We ran r2SCAN+U shifted to the HSE06 gap on BiMnVO5 [P-1] and found that its zero-frequency electronic refractive index is 2.18, its electronic contribution to the dielectric constant is 4.77, its n at 589 nm is 2.28, its birefringence Δn at long wavelengths is 0.068, its birefringence Δn at 589 nm is 0.074 and its constringence is 15. When Rb2HPO4·2H2O [P2_1/c, #14] is calculated with r2SCAN shifted to the HSE06 gap, the zero-frequency electronic refractive index is 1.51, the electronic contribution to the dielectric constant is 2.28, the n at 589 nm is 1.52, the birefringence Δn at long wavelengths is 0.019, the birefringence Δn at 589 nm is 0.019 and the constringence is 82. When Rb2TmYSe4 [P2/m, #10] is calculated with r2SCAN+rVV10 shifted to the HSE06 gap, the zero-frequency electronic refractive index is 2.26, the electronic contribution to the dielectric constant is 5.10, the n at 589 nm is 2.39, the birefringence Δn at long wavelengths is 0.096, the birefringence Δn at 589 nm is 0.133 and the constringence is 12. We ran r2SCAN shifted to the HSE06 gap on Ca2TiO4 [I4/mmm, #139] and found that its zero-frequency electronic refractive index is 2.06, its electronic contribution to the dielectric constant is 4.25, its n at 589 nm is 2.12, its birefringence Δn at long wavelengths is 0.042, its birefringence Δn at 589 nm is 0.045 and its constringence is 24. We ran r2SCAN shifted to the HSE06 gap on RbLiGeF6 [P312, #149] and found that its zero-frequency electronic refractive index is 1.37, its electronic contribution to the dielectric constant is 1.88, its n at 589 nm is 1.37, its birefringence Δn at long wavelengths is 0.002, its birefringence Δn at 589 nm is 0.002 and its constringence is 110. We ran r2SCAN+rVV10 shifted to the HSE06 gap on BaGa2Sb2 [Pnma, #62] and found that its zero-frequency electronic refractive index is 4.19, its electronic contribution to the dielectric constant is 17.6, its n at 589 nm is 4.87, its birefringence Δn at long wavelengths is 0.204, its birefringence Δn at 589 nm is 0.445 and its threshold energy for direct absorption of 1 per micrometer is 0.52 eV. We ran r2SCAN shifted to the HSE06 gap on RaGa2As2O7 [R32] and found that its zero-frequency electronic refractive index is 1.74, its electronic contribution to the dielectric constant is 3.02, its n at 589 nm is 1.77, its birefringence Δn at long wavelengths is 0.051, its birefringence Δn at 589 nm is 0.057 and its constringence is 37. We ran r2SCAN shifted to the HSE06 gap on Sn2Ge2O7 [P-1] and found that its zero-frequency electronic refractive index is 1.97, its electronic contribution to the dielectric constant is 3.90, its n at 589 nm is 2.04, its birefringence Δn at long wavelengths is 0.051, its birefringence Δn at 589 nm is 0.062 and its constringence is 18. When farringtonite Mg3(PO4)2 [P21/c] is calculated with r2SCAN shifted to the HSE06 gap, the zero-frequency electronic refractive index is 1.54, the electronic contribution to the dielectric constant is 2.37, the n at 589 nm is 1.55, the birefringence Δn at long wavelengths is 0.013, the birefringence Δn at 589 nm is 0.013 and the constringence is 86. As measured, it has a refractive index of 1.544 (farringtonite, at 589 nm, middle principal value). When ordered Rb0.5Na0.5FeI4 [P-3, #147] is calculated with r2SCAN+U+rVV10 shifted to the HSE06 gap, the zero-frequency electronic refractive index is 2.09, the electronic contribution to the dielectric constant is 4.38, the n at 589 nm is 2.38, the birefringence Δn at long wavelengths is 0.015, the birefringence Δn at 589 nm is 0.018 and the threshold energy for direct absorption of 1 per micrometer is 2.40 eV. We ran r2SCAN+rVV10 shifted to the HSE06 gap on SmYS2I2 [Pmm2, #25] and found that its zero-frequency electronic refractive index is 2.17, its electronic contribution to the dielectric constant is 4.71, its n at 589 nm is 2.28, its birefringence Δn at long wavelengths is 0.093, its birefringence Δn at 589 nm is 0.118 and its constringence is 14. When Pr2ZrSe5 [Pnma, #62] is calculated with r2SCAN shifted to the HSE06 gap, the zero-frequency electronic refractive index is 3.03, the electronic contribution to the dielectric constant is 9.17, the n at 589 nm is 3.53, the birefringence Δn at long wavelengths is 0.104, the birefringence Δn at 589 nm is 0.228 and the threshold energy for direct absorption of 1 per micrometer is 1.91 eV. We ran r2SCAN+rVV10 shifted to the HSE06 gap on HgSnSe [R3m] and found that its zero-frequency electronic refractive index is 2.90, its electronic contribution to the dielectric constant is 8.41, its n at 589 nm is 3.92, its birefringence Δn at long wavelengths is 0.031, its birefringence Δn at 589 nm is 0.388 and its threshold energy for direct absorption of 1 per micrometer is 1.85 eV. We ran r2SCAN shifted to the HSE06 gap on KAgCrO4 [P2_1/m, #11] and found that its zero-frequency electronic refractive index is 2.01, its electronic contribution to the dielectric constant is 4.03, its n at 589 nm is 2.11, its birefringence Δn at long wavelengths is 0.168, its birefringence Δn at 589 nm is 0.229 and its constringence is 11. When NaAg2UCl8 [P-1, #2] is calculated with r2SCAN+U shifted to the HSE06 gap, the zero-frequency electronic refractive index is 1.89, the electronic contribution to the dielectric constant is 3.59, the n at 589 nm is 1.87, the birefringence Δn at long wavelengths is 0.121, the birefringence Δn at 589 nm is 0.564 and the threshold energy for direct absorption of 1 per micrometer is 1.92 eV. When FrRhF4 [C2/c, #15] is calculated with r2SCAN shifted to the HSE06 gap, the zero-frequency electronic refractive index is 1.81, the electronic contribution to the dielectric constant is 3.27, the n at 589 nm is 1.89, the birefringence Δn at long wavelengths is 0.147, the birefringence Δn at 589 nm is 0.240 and the threshold energy for direct absorption of 1 per micrometer is 2.65 eV. We ran r2SCAN shifted to the HSE06 gap on K3Sr2NpO6 [C2/m] and found that its zero-frequency electronic refractive index is 1.77, its electronic contribution to the dielectric constant is 3.14, its n at 589 nm is 1.80, its birefringence Δn at long wavelengths is 0.048, its birefringence Δn at 589 nm is 0.053 and its constringence is 37. We ran r2SCAN+rVV10 shifted to the HSE06 gap on KAgZrSe3 [P21/m] and found that its zero-frequency electronic refractive index is 2.71, its electronic contribution to the dielectric constant is 7.37, its n at 589 nm is 3.24, its birefringence Δn at long wavelengths is 0.288, its birefringence Δn at 589 nm is 0.680 and its threshold energy for direct absorption of 1 per micrometer is 1.63 eV. When LuTaO4 [I41/a] is calculated with r2SCAN shifted to the HSE06 gap, the zero-frequency electronic refractive index is 2.06, the electronic contribution to the dielectric constant is 4.25, the n at 589 nm is 2.09, the birefringence Δn at long wavelengths is 0.069, the birefringence Δn at 589 nm is 0.074 and the constringence is 46. In the lab, LuTaO4 (M'-type fergusonite, P2/a, P2/c) shows an electronic permittivity of 4.18 (ceramic, 300 K, infrared reflectivity fit). We ran r2SCAN shifted to the HSE06 gap + SOC on Pb2CdBr6 [P-3] and found that its zero-frequency electronic refractive index is 2.23, its electronic contribution to the dielectric constant is 4.95, its n at 589 nm is 2.35, its birefringence Δn at long wavelengths is 0.106, its birefringence Δn at 589 nm is 0.132 and its constringence is 13. We ran r2SCAN shifted to the HSE06 gap on Rb3Rh2H9 [P6_3/mmc, #194] and found that its zero-frequency electronic refractive index is 1.78, its electronic contribution to the dielectric constant is 3.18, its n at 589 nm is 1.83, its birefringence Δn at long wavelengths is 0.186, its birefringence Δn at 589 nm is 0.218 and its constringence is 22. We ran r2SCAN shifted to the HSE06 gap on BiMgTaO5 [Pbca] and found that its zero-frequency electronic refractive index is 2.15, its electronic contribution to the dielectric constant is 4.62, its n at 589 nm is 2.21, its birefringence Δn at long wavelengths is 0.020, its birefringence Δn at 589 nm is 0.028 and its constringence is 26. When CuMgScSe3 [P21/m] is calculated with r2SCAN shifted to the HSE06 gap, the zero-frequency electronic refractive index is 2.82, the electronic contribution to the dielectric constant is 7.95, the n at 589 nm is 3.20, the birefringence Δn at long wavelengths is 0.113, the birefringence Δn at 589 nm is 0.223 and the threshold energy for direct absorption of 1 per micrometer is 2.27 eV. We ran r2SCAN+rVV10 shifted to the HSE06 gap on KSrSb [P4/nmm] and found that its zero-frequency electronic refractive index is 2.45, its electronic contribution to the dielectric constant is 6.00, its n at 589 nm is 3.07, its birefringence Δn at long wavelengths is 0.038, its birefringence Δn at 589 nm is 0.014 and its threshold energy for direct absorption of 1 per micrometer is 2.00 eV.